First-principles data

KYSe2 [Fd-3m] | r²SCAN | mass per unit volume 4.14 g cm⁻³ | energy above the convex hull of competing phases 32 meV/atom | E_coh per atom 4.53 eV/atom
NOF3 [P63mc] | r2SCAN+D4 | mass per unit volume 2.03 g cm⁻³ | energy above the convex hull of competing phases -124 meV/atom
brannerite-type MgV2O6 [C2/m] | r2SCAN+U | mass per unit volume 3.66 g cm⁻³
cubic LiFeCr4Se8 [F-43m], transition: Curie | r2SCAN fit to orders, mean field | T_C^MFA (total-energy mapping) 408 K
O3-NaScO2 | PW91 | electron band mass 1.20 m_e
hexagonal close-packed magnesium | PBE | volume per atom 22.9 Å³ per atom [experimental value: volume = 23.24 Å³/atom (diffraction)]
zinc-blende boron phosphide, pressurized to 4 GPa | HSE06 | computed energy band gap 2.04 eV [experimental value: BP (zinc blende, F-43m) at ambient pressure: band gap = 2.0 eV]
tetragonal CsHg4Cl5 [P4/nmm] | HSE06 | computed E_g^dir 3.45 eV
hexagonal Ca2Cu2I [P-6m2] | PBE | formation energy from the elements -0.59 eV/atom
cubic Mg2FeCl6 [Fm-3m] | r²SCAN | computed energy band gap 0.00 eV
monoclinic chromium diphosphide [C2/m] | r²SCAN | formation energy from the elements -0.35 eV/atom
orthorhombic Ag2CoSe2 [Ibam] | r²SCAN | energy gain of the FM state over the most stable alternative spin configuration -96 meV per magnetic atom
rhombohedral GaSn3F9 [R-3] | r2SCAN+rVV10 | mass per unit volume 4.74 g cm⁻³ | E_coh per atom 4.23 eV/atom
hexagonal Li3PdH3 [P6_3/m] | r²SCAN | volume per atom 12.2 Å³ per atom
rhombohedral CsTl4Pb3 [R-3m] | r²SCAN | computed energy band gap 0.00 eV
monoclinic LiBe2BO4 [Pc] | r²SCAN | mass per unit volume 2.97 g cm⁻³ | energy above the convex hull of competing phases 41 meV/atom | E_coh per atom 6.07 eV/atom
cubic Mg2PdAg [Fm-3m] | PBEsol | electron-phonon resistivity at 300 K 4.2 uOhm cm
orthorhombic ordered Ga0.5Al0.5P0.5Sb0.5 [Pmm2], under uniaxial strain of -3.6% in the [010] direction | HSE06 | computed energy band gap 0.63 eV
tetragonal LiNiH2 [P4/mmm] | PBE | bulk elastic modulus 108 GPa
TlLuSe2 [R-3m] | r2SCAN+rVV10 | maximum Brillouin figure of merit n⁷p²/(ρv) 1774.5 10⁻⁹ m² s/kg | orientation-averaged dn/dp 25.17 10⁻³ per GPa | stress-optical constant C_max 34.9 per TPa | highest AO figure of merit for longitudinal acoustic waves 61.97 10⁻¹⁵ s³/kg
orthorhombic cesium tetrafluorobromate [Immm] | DD-r2SCANH with spin-orbit coupling | lowest direct band-to-band transition energy minus band gap in DD-r2SCANH 0.00 eV
bismuthinite (Bi2S3) [Pnma] | DD-r2SCANH with spin-orbit coupling | computed energy band gap 1.58 eV [experimental value: band gap = 1.3 eV (298 K)]
monoclinic ordered Cs0.4Na0.2Li0.4I [C2/m] | r2SCAN+rVV10 | mass per unit volume 3.99 g cm⁻³ | energy above the convex hull of competing phases -7 meV/atom | E_coh per atom 2.89 eV/atom
Ba2PdUO6 [C2/m] | r2SCAN+rVV10 | net magnetization 0.00 Bohr magnetons per atom